Task: estimate the PBEsol result for B2 CsBr.
Answer: αV/3 (300 K) 49.73 ppm/°C, macroscopic Grüneisen parameter at room temperature 2.198, isobaric heat capacity at room temperature 54.38 J/(mol K) and entropy at 298.15 K 114.24 J/(mol K)
In experiments on CsBr (Pm-3m), the linear thermal expansion coefficient is 47 10⁻⁶/K (300 K), the Grüneisen parameter is 2.05 (CsCl type, 270 K, thermal expansion), the heat capacity is 52.93 J/(mol K) (298 K) and the standard entropy is 113.1 J/(mol K) (298.15 K, evaluated compilation).

Task: estimate the PET-OMat, quasi-harmonic to first order, at constant pressure (on a structure that the potential relaxed and DFT didn't) result for NiDy2As2 [R-3m, #166].
Answer: heat capacity at constant pressure at 300 K by a learned potential 121.5 J/(mol K)

Task: estimate the PET-OMAD-S (machine-learned potential) result for NbZr2B6 [R-3m, #166].
Answer: αV/3 (300 K) 7.231 ppm/°C, macroscopic Grüneisen parameter at room temperature 1.716, isobaric heat capacity at room temperature 149.58 J/(mol K) and entropy at 298.15 K 114.57 J/(mol K)

Task: estimate the PBEsol result for L12 AuAg3 [Pm-3m, #221].
Answer: αV/3 (300 K) 15.71 ppm/°C, macroscopic Grüneisen parameter at room temperature 2.563, isobaric heat capacity at room temperature 101.48 J/(mol K) and entropy at 298.15 K 169.72 J/(mol K)

Q: What does PBEsol give for B1 RbI?
A: The αV/3 (300 K) is 40.77 ppm/°C, the macroscopic Grüneisen parameter at room temperature is 1.600, the isobaric heat capacity at room temperature is 52.46 J/(mol K) and the entropy at 298.15 K is 118.10 J/(mol K).
In the lab, it shows a linear thermal expansion coefficient of 39.5 10⁻⁶/K (300 K), a Grüneisen parameter of 1.5 (expansion), a heat capacity of 12.38 cal/(mol K) (298 K) and a standard entropy of 118 J/(mol K) (298.15 K, evaluated compilation).

Task: estimate the a learned potential, harmonic, on a structure that the potential relaxed and DFT didn't result for KB3O5 [C2/c, #15].
Answer: MLIP ratio of the top to the bottom of the first phonon gap (1 if gapless) 1.02, ZPE (MLIP) 118.5 meV atom⁻¹ and MLIP vibrational entropy S_vib at 298 K 130.5 J/(mol K)
In the lab, K2B6O10 (phase not stated) shows a standard entropy of 251 J/(mol K).

Q: What does PBEsol give for AlScIn2N4 [R-3m]?
A: The isobaric heat capacity at room temperature is 161.68 J/(mol K), the entropy at 298.15 K is 152.88 J/(mol K) and the mean long-wavelength refractive index is 2.902.

Q: What does PBEsol give for Al2GaPSb2 [Cm, #8]?
A: The lowest zone-center optical phonon frequency (negative if imaginary) is 58.28 cm-1, the αV/3 (300 K) is 3.852 ppm/°C, the macroscopic Grüneisen parameter at room temperature is 0.495, the isobaric heat capacity at room temperature is 135.36 J/(mol K) and the entropy at 298.15 K is 189.18 J/(mol K).

Task: estimate the r²SCAN, harmonic result for B2 TlY.
Answer: band-edge frequency ratio f_upper/f_lower of the first phononic bandgap calculated with r2SCAN (1 if no gap exists) 1, zero-point energy (r2SCAN) 16.1 meV atom⁻¹ and r2SCAN phonon entropy Sph(298 K) 100.0 J/(mol K)

Q: What does PET-OMAD-S (machine-learned potential) give for NiBiSe [P213]?
A: The lowest zone-center optical phonon frequency (negative if imaginary) is 62.15 cm-1, the αV/3 (300 K) is 12.10 ppm/°C, the macroscopic Grüneisen parameter at room temperature is 1.671, the isobaric heat capacity at room temperature is 73.23 J/(mol K) and the entropy at 298.15 K is 114.87 J/(mol K).

Task: estimate the PBEsol, harmonic result for AcTe [Fm-3m, #225].
Answer: ratio of upper to lower edge frequency of the lowest phonon band gap (PBEsol, 1 if no gap) 1.49, ZPE (PBEsol) 16.6 meV atom⁻¹ and S_vib (298 K, PBEsol) 98.4 J/(mol K)

Q: What does PET-OMAD-S (machine-learned potential) give for TaZr3C4 [Pm-3m, #221]?
A: The αV/3 (300 K) is 6.522 ppm/°C, the macroscopic Grüneisen parameter at room temperature is 1.810, the isobaric heat capacity at room temperature is 150.88 J/(mol K) and the entropy at 298.15 K is 140.08 J/(mol K).

Q: What does PBEsol give for Heusler SnFe2Ti [Fm-3m, #225]?
A: The lowest zone-center optical phonon frequency (negative if imaginary) is 236.1 cm-1, the αV/3 (300 K) is 8.264 ppm/°C, the macroscopic Grüneisen parameter at room temperature is 1.793, the isobaric heat capacity at room temperature is 92.40 J/(mol K) and the entropy at 298.15 K is 103.92 J/(mol K).

Task: estimate the PBE result for face-centered cubic Rh.
Answer: αV/3 (300 K) 8.833 ppm/°C, macroscopic Grüneisen parameter at room temperature 2.343, isobaric heat capacity at room temperature 25.05 J/(mol K) and entropy at 298.15 K 32.67 J/(mol K)
When Rh (Fm-3m) is measured, the linear thermal expansion coefficient is 8.2 10⁻⁶/K (298 K), the Grüneisen parameter is 2.26 (at normal volume (V/V0 = 1)), the heat capacity is 5.98 cal/(mol K) (fcc, 298 K) and the standard entropy is 31.51 J/(mol K) (fcc, 298.15 K).

Q: What does a learned potential, harmonic, at constant volume, on a structure that the potential relaxed and DFT didn't give for Zr2NCl2 [P-3m1, #164]?
A: The lattice specific heat Cv at 298 K (harmonic phonons, ML potential) is 106.5 J/(mol K).

Task: estimate the PET-OMAD-S (machine-learned potential) result for Ta [Im-3m].
Answer: αV/3 (300 K) 7.862 ppm/°C, macroscopic Grüneisen parameter at room temperature 1.829, isobaric heat capacity at room temperature 24.65 J/(mol K) and entropy at 298.15 K 43.27 J/(mol K)
Experiment gives it a linear thermal expansion coefficient of 6.5 10⁻⁶/K (300 K, experiment column), a Grüneisen parameter of 1.75 (293 K, from expansion), a heat capacity of 25.2 J/(mol K) (298 K, commercially pure) and a standard entropy of 41.51 J/(mol K) (bcc, 298 K).